Computed values

At the PBEsol level, Y3NiAg2 in P4/mmm shows an electronic density of states near the Fermi level (within about 0.2 eV) of 0.774 states/eV per atom, a Hill shear modulus of 32.80 GPa, a Young's modulus (Voigt–Reuss–Hill average) of 86.64 GPa, a C11 of 127.1 GPa, a C12 of 52.07 GPa and a C13 of 62.34 GPa.
According to HSE06, the F_{O} defect in BiCuOSe in P4/nmm, No. 129 has a charge-state transition level (0/+) referenced to the VBM of 1.13 eV and a charge-state transition level (0/+) under the CBM of 0.00 eV.
At the PBE0 level, 1T-VSe2 shows a magnetic moment per atom of 0.33 Bohr magnetons per atom.
According to PBEsol, CoNi2Cu (100) in I4/mmm, No. 139 (slab thickness = 3.5 Å) has a surface energy per unit area of 2.35 J m-2.
According to r2SCAN, Zr4AlC3 in P63/mmc, No. 194 has an average net Bader charge per Zr atom of 1.80 e, an average net Bader charge per Al atom of -0.95 e and an average net Bader charge per C atom of -2.08 e.
At the DD-RSH-CAM level, the H_{i} defect in MoSeS in P-6m2, No. 187 shows a charge-state transition level (0/+) referenced to the VBM of 0.95 eV and a charge-state transition level (0/+) under the CBM of 0.06 eV.
At the r2SCAN level, CsPO2F2 in Pnma, No. 62 shows a highest polar LO phonon frequency of 1360 cm⁻¹.
At the r2SCAN level, TiPtIn2 in Cmcm, No. 63 shows an average net Bader charge per Ti atom of 1.30 e, an average net Bader charge per Pt atom of -1.58 e and an average net Bader charge per In atom of 0.14 e.
According to HSE06+SOC, conduction electrons in Sr2LaTa3O11 in Immm, No. 71 has a S (600 K, doping 1e+18 cm⁻³) of -663 μV/K, a S (600 K, doping 1e+19 cm⁻³) of -465 μV/K, a S (600 K, doping 1e+20 cm⁻³) of -272 μV/K and a S (600 K, doping 1e+21 cm⁻³) of -107 μV/K.
According to r²SCAN+U, Sr5Cr3O12Cl in P63, No. 173 has a conduction-band effective mass of 7.20 m_e.
According to r²SCAN+U, Mg3VO4 (241) in Cmmm, No. 65 (outermost layer Mg3VO4, subsurface Mg3VO4) has a μ_loc (topmost V atoms) of 2.35 Bohr magnetons.
At the r²SCAN+rVV10 level, C13H11N3O2 in Cc, No. 9 shows a cell volume per atom of 9.4 Å3/atom.
At the r2SCAN level, SrSc4Au5 in P4/mmm, No. 123 shows a calculated SOC-corrected band gap of 0.00 eV.
At the r2SCAN level, H4FeNBr3 in P63, No. 173 shows a unit cell dimension a of 7.510 angstrom, a lattice constant c of 6.270 angstrom, a theoretical density of 3.401 g/cm^3 and an average nearest-neighbor distance of 1.672 angstrom. Measurements on H4FeNBr3 (P63) find a = 7.398, c = 6.331 Å (295 K, powder neutron diffraction).
According to r²SCAN+rVV10, Ag2CuPuCl8 in P-1, No. 2 has a magnetic moment per atom of 0.00 Bohr magnetons per atom.
According to r2SCAN, CaZn6Ga2 in P4/mmm, No. 123 has an EFG tensor eigenvalue V_zz for Ca of 0.92 ×10²¹ V/m², an electric field gradient asymmetry η at the calcium nucleus of 0.00, a Ca NQCC (absolute value) of 0.907 MHz, a highest Ca NQR frequency of 0.194 MHz, an EFG tensor eigenvalue V_zz for Ga of 3.06 ×10²¹ V/m² and an electric field gradient asymmetry η at the gallium nucleus of 0.00.
According to r2SCAN, Gd2(CN2)NI (130) in Cmmm, No. 65 has a surface energy per unit area of 0.78 J m-2.
According to r2SCAN, Ba11Ir3O18(O2)2 in C2221, No. 20 has an E(lowest collinear) − E(spin spiral) of 2.1 meV per magnetic atom, a spin-spiral rotation angle per unit length of 394 ° per nm and a modulation period of the spiral spin structure of 9 angstrom.
According to evGW0@r²SCAN, ScCuS2 in P-421m, No. 113 has a calculated electronic band gap of 1.87 eV. Experimentally, ScCuS2 (P3m1) has a band gap of 2.05 eV (powder, diffuse reflection spectroscopy).
According to r2SCAN, Ba5O4 in I4/m, No. 87 has a cell volume per atom of 24.3 Å3/atom.
At the r2SCAN level, BaSr2CaSe4 in Cmmm, No. 65 (biaxially strained by -1.5% in the (010) plane) shows a lowest q = 0 optical phonon frequency ν_opt (minus sign if imaginary) of 64.94 cm⁻¹, a ⟨ε_∞⟩ of 4.902 and a n_∞ (orientational average) of 2.214.
According to HSE06, MgBe2V2O8 in P-3 (temperature: 300) has a HSE06 lattice thermal conductivity κ_lat in the c direction at 300 K from the phonon Boltzmann equation of 8.99 W/(m·K).
According to r2SCAN, Sr4Nb3O10 in I4/mmm, No. 139 has a Sr 4d PDOS at E_F (states/eV/Sr atom) of 0.069, a Nb 4d PDOS at E_F (states/eV/Nb atom) of 1.06 and an O 2p PDOS at E_F (states/eV/O atom) of 0.060.
At the r²SCAN with HSE06 band edges level, the V_{In} defect in In3AlP4 in P-43m, No. 215 (in the growth limit that most favours this defect) shows a charge-state +3 formation energy (E_F at the VB maximum) of 1.33 eV, a charge-state +2 formation energy (E_F at the VB maximum) of 1.92 eV, a charge-state +1 formation energy (E_F at the VB maximum) of 2.11 eV, a charge-state 0 formation energy (E_F at the VB maximum) of 3.66 eV, a charge-state -1 formation energy (E_F at the VB maximum) of 4.71 eV and a charge-state -2 formation energy (E_F at the VB maximum) of 5.67 eV.
According to r2SCAN, Ba4Sb2O9 in P63/m has a compression modulus of 80 GPa.
At the PBEsol level, BaCa2FeO5 in Immm, No. 71 (remark: doubtful) shows a formation enthalpy of -2.49 eV per atom.
At the r2SCAN level, Mn3Ni12In in P4/mmm, No. 123 shows a Mn 3d PDOS at E_F (states/eV/Mn atom) of 0.17, a Ni 3d PDOS at E_F (states/eV/Ni atom) of 0.46, an In 5s PDOS at E_F (states/eV/In atom) of 0.065 and an In 5p PDOS at E_F (states/eV/In atom) of 0.20.
At the r²SCAN+U level, Zn2MnSbO6 in P1, No. 1 shows a one-dimensional r.m.s. amplitude of vibration of zinc atoms at 0 K of 0.043 angstrom, a one-dimensional r.m.s. amplitude of vibration of manganese atoms at 0 K of 0.038 angstrom, a one-dimensional r.m.s. amplitude of vibration of antimony atoms at 0 K of 0.029 angstrom and a one-dimensional r.m.s. amplitude of vibration of oxygen atoms at 0 K of 0.054 angstrom.
According to r²SCAN+rVV10, CsZnIn2Cl5 in I4/mcm, No. 140 has a mean Bader basin volume V_Bader of Cs of 34.6 Å³, a mean Bader basin volume V_Bader of Zn of 12.3 Å³, a mean Bader basin volume V_Bader of In of 28.8 Å³ and a mean Bader basin volume V_Bader of Cl of 30.6 Å³.
At the r²SCAN+rVV10 level, GeIrSe4 in C2/m, No. 12 shows a Ge 4s PDOS at E_F (states/eV/Ge atom) of 0.016, a Ge 4p PDOS at E_F (states/eV/Ge atom) of 0.077, an Ir 5d PDOS at E_F (states/eV/Ir atom) of 1.11 and a Se 4p PDOS at E_F (states/eV/Se atom) of 0.84.
At the r²SCAN with HSE06 band edges level, O vacancy in BaCa2MgSi2O8 in P-3 (site 6g at 0.12 0.35 0.68) (remark: further charges may be stable) shows a ZPL for capture of a valence-band hole (initial charge state +1) of 3.67 eV, a d_FC (hole capture, initial charge state +1) of 2.82 eV, a mean energy of the phonons coupled to hole capture by a centre of charge +1 of 42 meV, a lower bound to the Huang-Rhys S factor for hole capture at a centre in charge state +1 of 67.1 and a classical energy barrier for hole capture by multiphonon emission at charge +1 of 0.06 eV.
At the HSEsol level, MgGa2Te4 in I-4, No. 82 shows a calculated electronic band gap of 2.13 eV.